{"formula": "trigonal Li3LaBi2", "sg": "No. 164", "experiment": "volume = 24.06 Å³/atom (200 K, diffraction)", "xc": "DFT-r2SCAN", "average volume per atom [Å^3/atom]": 24.6}
{"formula": "monoclinic RbSb", "sg": "No. 14", "experiment": "volume = 41.24 Å³/atom (293 K, diffraction)", "xc": "r2SCAN+rVV10", "average volume per atom [Å^3/atom]": 41.4}
{"formula": "tetragonal TaSb", "sg": "No. 109", "case": "non-spin-polarized", "xc": "DFT-r2SCAN", "average volume per atom [Å^3/atom]": 21.1}
{"formula": "LiHg2In2", "sg": "Immm", "xc": "DFT-r2SCAN", "average volume per atom [Å^3/atom]": 22.6}
{"formula": "rhombohedral ordered AuI0.5Br0.5", "sg": "No. 146", "xc": "rev-vdW-DF2", "average volume per atom [Å^3/atom]": 32.4}
{"formula": "tetragonal RaTiO3", "sg": "No. 99", "xc": "r2SCANh", "average volume per atom [Å^3/atom]": 13.8}
{"formula": "rhombohedral PdBi", "sg": "No. 160", "experiment": "PdBi (P63/mmc): volume = 22.04 Å³/atom (diffraction)", "xc": "DFT-r2SCAN", "average volume per atom [Å^3/atom]": 23.7}
{"formula": "beta-In2Se3", "experiment": "volume = 27.85 Å³/atom (diffraction)", "xc": "DFT-r2SCAN", "average volume per atom [Å^3/atom]": 26.5}
{"formula": "B1 TaC", "case": "under biaxial strain of +1% in the (001) plane", "experiment": "unstrained TaC (Fm-3m): volume = 11.04 Å³/atom (diffraction)", "xc": "DFT-r2SCAN", "average volume per atom [Å^3/atom]": 11.3}
{"formula": "orthorhombic YTi2O5F", "sg": "No. 26", "xc": "DFT-r2SCAN", "average volume per atom [Å^3/atom]": 12.2}
{"formula": "tetragonal InGa2As3", "sg": "No. 119", "xc": "PBE+D3(BJ)", "average volume per atom [Å^3/atom]": 24.9}
{"formula": "tetragonal PtZnGe", "sg": "No. 131", "xc": "DFT-PBEsol", "average volume per atom [Å^3/atom]": 17.1}
{"formula": "monoclinic YCu3O6", "sg": "No. 12", "xc": "DFT-r2SCAN", "average volume per atom [Å^3/atom]": 12.8}
{"formula": "NbIO6", "sg": "P21/c", "xc": "r2SCAN+rVV10", "average volume per atom [Å^3/atom]": 12.3}
{"formula": "tetragonal Lu4Os", "sg": "No. 139", "xc": "DFT-PBEsol", "average volume per atom [Å^3/atom]": 24.0}
{"formula": "hexagonal close-packed Y", "case": "at p = 1 GPa", "experiment": "Y (P63/mmc) at ambient pressure: volume = 33.01 Å³/atom (diffraction)", "xc": "MEAM (force field)", "average volume per atom [Å^3/atom]": 32.5}
{"formula": "cubic K3SbTe4", "sg": "No. 217", "xc": "r2SCAN+rVV10", "average volume per atom [Å^3/atom]": 37.5}
{"formula": "rhombohedral YFe2Co3", "sg": "No. 160", "xc": "DFT-r2SCAN", "average volume per atom [Å^3/atom]": 13.9}
{"formula": "tetragonal SiO2", "sg": "No. 115", "experiment": "SiO2 (P3221): volume = 12.55 Å³/atom (diffraction)", "xc": "DFT-r2SCAN", "average volume per atom [Å^3/atom]": 20.4}
{"formula": "rhombohedral Pd3TlPbS2", "sg": "No. 166", "xc": "DFT-r2SCAN", "average volume per atom [Å^3/atom]": 20.6}
{"formula": "trigonal RbCrTe2", "sg": "No. 164", "xc": "r2SCAN+rVV10", "average volume per atom [Å^3/atom]": 30.6}
{"formula": "cubic KBF4", "sg": "No. 216", "experiment": "KBF4 (Pnma): volume = 11.61 Å³/atom (diffraction)", "xc": "DFT-r2SCAN", "average volume per atom [Å^3/atom]": 15.4}
{"formula": "monoclinic LiScAs2O7", "sg": "No. 5", "xc": "DFT-HSE06", "average volume per atom [Å^3/atom]": 12.5}
{"formula": "Nb3Ru2Al", "sg": "P4/mmm", "xc": "DFT (LDA)", "average volume per atom [Å^3/atom]": 15.6}
{"formula": "hexagonal close-packed Lu", "experiment": "volume = 29.50 Å³/atom (diffraction)", "xc": "AM05", "average volume per atom [Å^3/atom]": 27.6}
{"formula": "fcc Ir", "sg": "Fm-3m", "case": "-1.5% biaxial strain in the (001) plane", "experiment": "unstrained Ir (Fm-3m): volume = 14.15 Å³/atom (diffraction)", "xc": "optB86b-vdW", "average volume per atom [Å^3/atom]": 14.1}
{"formula": "tetragonal K2TlInS4", "sg": "No. 121", "xc": "DFT-r2SCAN", "average volume per atom [Å^3/atom]": 26.0}
{"formula": "hexagonal ThOsC6", "sg": "No. 191", "xc": "r2SCAN+rVV10", "average volume per atom [Å^3/atom]": 12.1}
{"formula": "trigonal SrB12H12", "sg": "No. 159", "xc": "DFT-r2SCAN", "average volume per atom [Å^3/atom]": 9.8}
{"formula": "MnNiAs", "sg": "R3m", "xc": "DFT-r2SCAN", "average volume per atom [Å^3/atom]": 14.4}
{"formula": "rhombohedral Na4NbS2F3", "sg": "No. 160", "xc": "HSE06+D3", "average volume per atom [Å^3/atom]": 13.9}
{"formula": "AgCd", "sg": "Pm-3m", "experiment": "volume = 18.46 Å³/atom (diffraction)", "xc": "DFT-r2SCAN", "average volume per atom [Å^3/atom]": 18.7}